Calculated properties

| compound | symmetry | case | functional | remark | highest zone-center phonon frequency [cm⁻¹] | expt. |
|---|---|---|---|---|---|---|
| Sr2CaIrO6 | #14 | - | r2SCAN meta-GGA | without LO-TO splitting | 751 | - |
| SmSI | #166 | - | r2SCAN+rVV10 | without LO-TO splitting | 283 | - |
| perovskite rubidium cobalt trifluoride | - | - | r2SCAN0 | without LO-TO splitting | 401 | highest zone-centre phonon = 372.6 cm⁻¹ (infrared reflectivity fit) |
| Mg2Cd2HgTe5 | R3m | - | HSE06 hybrid DFT | without LO-TO splitting | 273 | - |
| SrAlInSnO6 | R3 | -2% biaxial strain in the (11-20) plane | r2SCAN meta-GGA | without LO-TO splitting | 625 | - |
| Ta2Au | #69 | at the lattice parameters of Ta2Pd | DFT (PBEsol) | without LO-TO splitting | 201 | - |
| LaWN2 | #123 | - | DFT (PBEsol) | without LO-TO splitting | 609 | - |
| Sn3Si7 | #119 | - | DFT (PBEsol) | without LO-TO splitting | 461 | - |
| V5Pt | #12 | at the lattice parameters of Ta5Pt | PET-MAD-S 1.6 (machine-learned potential) | without LO-TO splitting | 244 | - |
| HfCr6P4 | P-6m2 | - | MACE-MPA-0 (machine-learned potential) | without LO-TO splitting | 373 | - |
| ThCu2P2 | #164 | - | r2SCAN meta-GGA | without LO-TO splitting | 336 | - |
| Sr12Bi4PN3 | #229 | - | r2SCAN+rVV10 | has imaginary modes; without LO-TO splitting | 413 | - |
| AgMnSi | #129 | - | DFT (PBEsol) | without LO-TO splitting | 378 | - |
| CaV4O8 | Cm | - | r2SCAN+U | without LO-TO splitting | 710 | - |
| perovskite potassium trifluorocobaltate(II) | - | - | r2SCAN+U | without LO-TO splitting | 443 | highest zone-centre phonon = 423 cm⁻¹ (at room temperature, by infrared reflectivity, on a single crystal) |
| Mn4Co3Fe | P4/mmm | - | PET-OMat-S (machine-learned potential) | without LO-TO splitting | 302 | - |
| Al2BN2P | #44 | - | r2SCAN meta-GGA | without LO-TO splitting | 793 | - |
| Pt2PdZn4 | #139 | - | HSE06 hybrid DFT | without LO-TO splitting | 233 | - |
| BaAuScSe3 | #63 | - | r2SCAN+rVV10 | has imaginary modes; without LO-TO splitting | 229 | - |
| Mg2YSi2 | #123 | +0.8% (001) biaxial strain | r2SCAN meta-GGA | without LO-TO splitting | 484 | - |
| Sr2Cu2ZrS5 | #12 | - | r2SCAN meta-GGA | without LO-TO splitting | 336 | - |
| Ba2Mg2As2O | I4/mmm | - | HSE06 hybrid DFT | without LO-TO splitting | 400 | - |
| CdHg4Se3Te2 | #44 | +0.8% (001) biaxial strain | DFT (PBEsol) | without LO-TO splitting | 168 | - |
| iron monosilicide | #221 | -1% (110) biaxial strain | CHGNet 0.3.0 (machine-learned potential) | without LO-TO splitting | 107 | unstrained FeSi (cubic B20, P213): highest zone-centre phonon = 454 cm⁻¹ (single crystal, 4 K, far-infrared reflectivity) |